First-principles data

| formula | symmetry | system | theory | remark | result | measured |
|---|---|---|---|---|---|---|
| KMoPO$_{5}$Cl(100) slab | P4/nmm, No. 129 | d$_{slab}$ = 9.7 Å | DFT-HSE06 | - | total magnetic moment per atom 0.11 μB/atom | - |
| MoNiP2 | P63/mmc | holes | HSE06 + SOC | - | Seebeck coefficient α for a doping density of 1e+18/cm³ at 300 K 1 uV/K; Seebeck coefficient α for a doping density of 1e+19/cm³ at 300 K 1 uV/K; Seebeck coefficient α for a doping density of 1e+20/cm³ at 300 K 1 uV/K | - |
| Co4Pd4Pt5 | I4/m | - | EAM (force field) | - | volume per atom 13.7 Å³/atom | - |
| RbCuCdS$_{2}$ | Cmme, No. 67 | - | DFT-HSE06 | - | computed direct band gap 3.39 eV; computed E$_{g}$ (with SOC) 3.07 eV | - |
| BeSnP2 | I-42d | temperature: 300 | r2SCAN+rVV10 | - | largest principal value of the r2SCAN BTE lattice thermal conductivity tensor at 300 K 36.62 W/mK; average lattice thermal conductivity κ$_{L}$ at 300 K without isotope scattering (Boltzmann transport equation, r2SCAN) 41.59 W/mK; Γ$_{4ph}$/Γ$_{total}$ of heat-carrying phonons at 300 K (r2SCAN, BTE) 6.6 %; mean free path above which phonons carry half of the heat at 300 K (Boltzmann transport, r²SCAN) 420.4 nm; lattice thermal conductivity κ$_{a}$ at 300 K from r2SCAN BTE calculations 36.62 W/mK; b-axis lattice thermal conductivity at 300 K from the Boltzmann transport equation with r2SCAN 36.62 W/mK | - |
| Ag$_{2}$Pb$_{3}$Br$_{8}$ | C2/m, No. 12 | - | r2SCAN+rVV10 | - | DOS-weighted average of E − E$_{VBM}$ over occupied Br 4p states -1.97 eV | - |
| NaLuZn2F8 | I422 | - | DFT-r2SCAN | - | ab-plane hole mass 5.4 m0; c-axis hole mass m$_{h}$,c 1.3 m0 | - |
| WSTe | Aem2 | on the lattice of HfSTe | DFT (LDA) | - | density of states within about 0.2 eV of the Fermi energy 0.582 states/eV per atom | - |
| Sr$_{2}$Ag$_{5}$Ga$_{3}$ | P-4m2, No. 115 | - | DFT-r2SCAN | - | reflectance dip wavelength 720 nm; reflectance R(λ$_{dip}$) 64 % | - |
| TeO3 | R-3c | +1.6% uniaxial strain along [0001], other dimensions held | evGW@r2SCAN | - | computed bandgap energy 3.76 eV | unstrained TeO3 (VF3-type rhombohedral (phase I, beta-TeO3), R-3c): band gap 3.25 eV (powder) |
| amorphous HfSiZrTaO$_{x}$ (Hf:Si:Zr:Ta = 77:9:9:5) | - | - | r2SCAN+rVV10 | a learned potential made the glass | mean Born effective charge of hafnium 5.03 e; mean Born effective charge of oxygen -2.45 e; mean Born effective charge of silicon 3.57 e; mean Born effective charge of tantalum 5.67 e; mean Born effective charge of zirconium 5.17 e | - |
| Au$_{2}$AlSn | P2$_{1}$/m, No. 11 | - | DFT-r2SCAN | - | unscreened Drude plasma frequency ħω_p 6.39 eV; lowest of the three principal unscreened plasma energies 5.61 eV; energy of the lowest plasmon mode 12.22 eV; plasmonic figure of merit −ε′/ε″ at 633 nm 0.80; solar absorptance of an opaque sample 24 %; fraction of daylight transmitted by a 10-nm-thick film 16 % | - |
| Ni$_{2}$IrSi | Fmmm, No. 69 | - | DFT-r2SCAN | - | unscreened plasma frequency 2.86 eV; root mean square (RMS) electron velocity on the Fermi surface 2.59 ×10⁵ m/s; ρ$_{0}$ × λ 17.5 ×10⁻¹⁶ Ω m²; smallest intraband plasma frequency 2.62 eV; largest principal plasma frequency 2.98 eV; product of resistivity and electron mean free path along the most favourable axis 16.8 ×10⁻¹⁶ Ω m² | - |
| Ba$_{2}$YAlTe$_{5}$ | Cmc2$_{1}$, No. 36 | - | r2SCAN+rVV10 | - | hole eff. mass (b direction) 0.32 m0; hole effective mass along the a axis 1.4 m0; c-axis hole mass m$_{h}$,c 1.5 m0 | - |
| SrPdPtIn | R3m, No. 160 | - | DFT-r2SCAN | - | magnitude of e²qQ/h at the Pd site 130 MHz; position of the highest-frequency peak in the palladium NQR spectrum 39.0 MHz; principal EFG component V$_{zz}$ at the In site 21.5 ×10²¹ V/m²; quadrupole asymmetry parameter for indium 0.00; magnitude of e²qQ/h at the In site 402 MHz; position of the highest-frequency peak in the indium NQR spectrum 66.9 MHz | - |
| NiSn | P2$_{1}$/m, No. 11 | with the lattice vectors of CuSn | DFT-r2SCAN | - | lowest q = 0 optical phonon frequency ν$_{opt}$ (minus sign if imaginary) 55.85 cm⁻¹ | - |
| Mg$_{16}$VAl$_{12}$ | R3m, No. 160 | - | DFT-r2SCAN | - | ΔE$_{f}$ -0.01 eV atom⁻¹ | - |
| LaPd$_{2}$GaSi(101) slab | P4/nmm, No. 129 | - | DFT-r2SCAN | - | WF 3.07 eV | - |
| CsTl$_{2}$CdCl$_{5}$ | I4/mcm, No. 140 | - | r2SCAN+rVV10 | - | computed bandgap energy 3.14 eV | - |
| Ca$_{2}$LaNi | P4mm, No. 99 | - | PET-OMat-S (machine-learned potential) | - | C$_{44}$ 11.38 GPa; Voigt-Reuss-Hill Poisson ratio ν$_{VRH}$ 0.314; longitudinal acoustic velocity (polycrystalline average) 3.467 km s⁻¹; transverse sound velocity v$_{t}$ of the polycrystalline aggregate 1.806 km s⁻¹; Debye temperature (elastic) 191.6 K | - |
| F-43m ZnTe(110) on Fd-3m Si(110), fit 2 | - | - | r2SCAN+rVV10 | - | work of separation W$_{sep}$ 1.32 J m-2; shortest interfacial contact distance 2.32 Å; interface dipole Δ -0.649 eV | - |
| WMo3Se2S6 | P-6m2 | - | r2SCAN+rVV10 | - | elastic constant C$_{11}$ 226 GPa; elastic constant C$_{12}$ 55.7 GPa; elastic constant C$_{13}$ 10.6 GPa; elastic constant C$_{33}$ 49.1 GPa; elastic constant C$_{44}$ 15.6 GPa | - |
| Y$_{2}$Ni$_{4}$GaSn$_{3}$ | P-4m2, No. 115 | - | DFT-r2SCAN | - | colour parameter L* 73; CIELAB a* 3; colour coordinate b* 6; C* 7 | - |
| La$_{2}$PdCu$_{4}$Ge$_{3}$ | P-4m2, No. 115 | - | DFT-r2SCAN | - | ΔE$_{f}$ -0.56 eV atom⁻¹ | - |